First-principles data

Crystal & Space group & Case & Theory & Coefficient of the T-linear term in the electronic heat capacity [mJ/(mol K²)] & experiment \\
\hline
monoclinic hafnium zirconium vanadium selenide (Hf2Zr2VSe10) & C2/m & - & PBEsol+DMFT & 65.00 & - \\
rhombohedral V6C3N & R3 & in the unit cell of Ta6C3N & PBEsol+DMFT & 41.39 & - \\
tetragonal intermetallic Co2Pt2NiAl & P4mm & - & PBEsol+DMFT & 73.92 & - \\
tetragonal hafnium chromium nitride (HfCrN) & P4/nmm & (100) surface, 7.7 Å slab & PBEsol+DMFT & 17.853 & - \\
TaWMo2 & P4/mmm & - & PBEsol+DMFT & 4.408 & - \\
tetragonal cesium iron arsenide (CsFe2As2) & I4/mmm & - & PBEsol+DMFT & 28.550 & Sommerfeld coefficient = 184 mJ/(mol K²) (from 1.9 to 10 K, from the normal-state heat capacity, on a single crystal) \\
TiBiSe2 & P-6m2 & (11-20) surface, 5.2 Å film & PBEsol+DMFT & 3.956 & - \\
ZrTaCo & Fmmm & - & PBEsol+DMFT & 7.671 & - \\
cubic intermetallic LiRuIn2 & Fm-3m & - & PBEsol+DMFT & 5.436 & - \\
Co4CuSe8 & F-43m & -1.2% uniaxial strain along [001] & PBEsol+DMFT & 24.69 & - \\
rhombohedral palladium mercury oxide (Pd4HgO8) & R-3m & in the unit cell of Pd4ZnO8 & PBEsol+DMFT & 28.08 & - \\
orthorhombic manganese cobalt boride (MnCoB2) & Pmc21 & pressure: 6 GPa & PBEsol+DMFT & 15.608 & - \\
WTiN & P2/m & - & PBEsol+DMFT & 4.098 & - \\
orthorhombic intermetallic MoCoNi2 & Cmcm & (001) surface, 4.1 Å slab & PBEsol+DMFT & 5.072 & - \\
Co3Pd & I4/mmm & - & PBEsol+DMFT & 145.52 & - \\
TiB & Pnma & - & PBEsol+DMFT & 2.674 & Sommerfeld coefficient = 2.96 mJ/(mol K²) \\
tetragonal Sc2IrRhPt2Zn2 & P-4m2 & - & PBEsol+DMFT & 7.360 & - \\
Ni7Cu2 & P-31m & at 4 GPa & PBEsol+DMFT & 120.69 & - \\
intermetallic HfTa2Mn3 & - & film, in (110) orientation,, slab thickness of about 9 Å & PBEsol+DMFT & 25.404 & - \\
WCo2 & Immm & - & PBEsol+DMFT & 15.477 & - \\
ReNi5 & Cmmm & - & PBEsol+DMFT & 15.702 & - \\
FeGa2Al6 & - & (10-10) film, about 12 Å thick (on the ordered crystal's own axes), with Tl for the outermost Al & PBEsol+DMFT & 13.032 & - \\
L12 VNi3 & - & - & PBEsol+DMFT & 47.00 & - \\
tetragonal SrPd2SiP & I4mm & - & PBEsol+DMFT & 4.450 & - \\
tetragonal intermetallic Co6Pd & I4/mmm & - & PBEsol+DMFT & 140.98 & - \\
trigonal ruthenium iridium silicide (RuIr2Si2) & P-3m1 & - & PBEsol+DMFT & 7.520 & - \\
intermetallic NiAuIn2 & - & film, in (11-20) orientation,, about 8 Å thick, with aluminum in place of the outermost indium & PBEsol+DMFT & 4.952 & - \\
Nb6BiSb & Pm-3 & - & PBEsol+DMFT & 7.808 & - \\
tetragonal intermetallic Sc2NiGa & P4/mmm & - & PBEsol+DMFT & 6.816 & - \\
orthorhombic intermetallic Ba2Ni2Al & Immm & - & PBEsol+DMFT & 10.800 & - \\
ScZrRuIr & Imm2 & - & PBEsol+DMFT & 2.360 & - \\
cubic cobalt germanide (Co3Ge) & Pm-3m & - & PBEsol+DMFT & 47.84 & - \\